* Sr3Ga3TaSi2O14 in P321: r2SCAN meta-GGA shear modulus 51 GPa, Young's modulus 131 GPa
* Y2ZnSnGe in Pmmn: r2SCAN meta-GGA shear modulus 42.0 GPa, Young's modulus 105 GPa, negative ratio of transverse to axial strain 0.25, theoretical density 5.92 g/cm3, bulk modulus B 70.3 GPa, universal anisotropy factor A_U 0.15
* Mn2Ni4Zn3 in P-3m1: r2SCAN meta-GGA shear modulus 58.6 GPa, Young's modulus 156 GPa, negative ratio of transverse to axial strain 0.33, theoretical density 8.29 g/cm3, bulk modulus B 152 GPa, universal anisotropy factor A_U 5.9
* SrIr2Si2 in I4/mmm: r2SCAN meta-GGA shear modulus 92.0 GPa, Young's modulus 218 GPa, negative ratio of transverse to axial strain 0.18, theoretical density 9.84 g/cm3, bulk modulus B 103 GPa, universal anisotropy factor A_U 0.81
* SrCaAuSb in F-43m: r²SCAN+rVV10 shear modulus 24.6 GPa, Young's modulus 62.8 GPa, negative ratio of transverse to axial strain 0.28, theoretical density 6.63 g/cm3, bulk modulus B 46.8 GPa, universal anisotropy factor A_U 0.71
* NdPt3B in P4mm: r2SCAN meta-GGA shear modulus 66.1 GPa, Young's modulus 177 GPa, negative ratio of transverse to axial strain 0.34, theoretical density 15 g/cm3, bulk modulus B 186 GPa, universal anisotropy factor A_U 0.44
* La3IrS2 in Immm: r²SCAN+rVV10 shear modulus 33.5 GPa, Young's modulus 87.8 GPa, negative ratio of transverse to axial strain 0.31, theoretical density 7.13 g/cm3, bulk modulus B 78.0 GPa, universal anisotropy factor A_U 0.16
* Hg7Cd8MoSe8S8 in P1: r²SCAN+rVV10 shear modulus 11 GPa, Young's modulus 31 GPa
* HfVB4 in Immm: r2SCAN meta-GGA shear modulus 236 GPa, Young's modulus 538 GPa
* Li2HgCl4 in Imma: r²SCAN+rVV10 shear modulus 10 GPa, Young's modulus 28 GPa
* Zr3Ir2PdZnGa2 in Amm2: r2SCAN meta-GGA shear modulus 59.7 GPa, Young's modulus 160 GPa, negative ratio of transverse to axial strain 0.34, theoretical density 10.4 g/cm3, bulk modulus B 160 GPa, universal anisotropy factor A_U 1.5
* Ti4Co5In in P4/mmm: r2SCAN meta-GGA shear modulus 89.8 GPa, Young's modulus 225 GPa, negative ratio of transverse to axial strain 0.25, theoretical density 7.29 g/cm3, bulk modulus B 153 GPa, universal anisotropy factor A_U 0.02
* Cr3AlB4 in Pmmm: r2SCAN meta-GGA shear modulus 194 GPa, Young's modulus 451 GPa, negative ratio of transverse to axial strain 0.16, theoretical density 5.38 g/cm3, bulk modulus B 222 GPa, universal anisotropy factor A_U 0.05
* L12 FePt3: r2SCAN meta-GGA shear modulus 95.6 GPa, Young's modulus 254 GPa, negative ratio of transverse to axial strain 0.33, theoretical density 18.2 g/cm3, bulk modulus B 250 GPa, universal anisotropy factor A_U 0.38 [expt.: density 18.41 g/cm³ (isoferroplatinum, calculated from X-ray cell)]
* Ti2Ta2NbC5 in R3m: r2SCAN meta-GGA shear modulus 215 GPa, Young's modulus 521 GPa, negative ratio of transverse to axial strain 0.21, theoretical density 9.41 g/cm3, bulk modulus B 300 GPa, universal anisotropy factor A_U 0.06
* Hf5GaSn3 in P6_3/mcm: r2SCAN meta-GGA shear modulus 78 GPa, Young's modulus 194 GPa
* KYbP2O7 in P2_1/c: r2SCAN meta-GGA shear modulus 25.0 GPa, Young's modulus 61.4 GPa, negative ratio of transverse to axial strain 0.23, theoretical density 3.82 g/cm3, bulk modulus B 35.6 GPa, universal anisotropy factor A_U 2.5
* MnSb3(PO4)6 in P1: r²SCAN+U shear modulus 39.6 GPa, Young's modulus 100 GPa, negative ratio of transverse to axial strain 0.27, theoretical density 3.71 g/cm3, bulk modulus B 71.6 GPa, universal anisotropy factor A_U 0.69
* Nb2PS2 in P6_3/mmc: r²SCAN+rVV10 shear modulus 44 GPa, Young's modulus 111 GPa
* C2H7GdO8S in P-1: r²SCAN+rVV10 shear modulus 24.9 GPa, Young's modulus 64.5 GPa, negative ratio of transverse to axial strain 0.30, theoretical density 3.36 g/cm3, bulk modulus B 51.7 GPa, universal anisotropy factor A_U 1.2
* CuH3IO6·H2O in P2_12_12_1: r²SCAN+rVV10 shear modulus 28.3 GPa, Young's modulus 71.6 GPa, negative ratio of transverse to axial strain 0.26, theoretical density 4.01 g/cm3, bulk modulus B 43.8 GPa, universal anisotropy factor A_U 1.0
* CaMgBi in I4/mmm: r²SCAN+rVV10 shear modulus 29 GPa, Young's modulus 71 GPa
* CuAlGeS4 in I-4: r2SCAN meta-GGA shear modulus 30.4 GPa, Young's modulus 76.1 GPa, negative ratio of transverse to axial strain 0.25, theoretical density 3.39 g/cm3, bulk modulus B 50.3 GPa, universal anisotropy factor A_U 1.1 [expt.: CuAlGeS4 (tetragonal): density 3.35 g/cm³ (directly measured)]
* Cs3Sb2Br9 in P-3m1: r²SCAN+rVV10 shear modulus 8.5 GPa, Young's modulus 21.6 GPa, negative ratio of transverse to axial strain 0.27, theoretical density 4.41 g/cm3, bulk modulus B 15.7 GPa, universal anisotropy factor A_U 0.08 [expt.: bulk modulus 13.1 GPa (trigonal layered halide perovskite, powder, high-pressure synchrotron XRD)]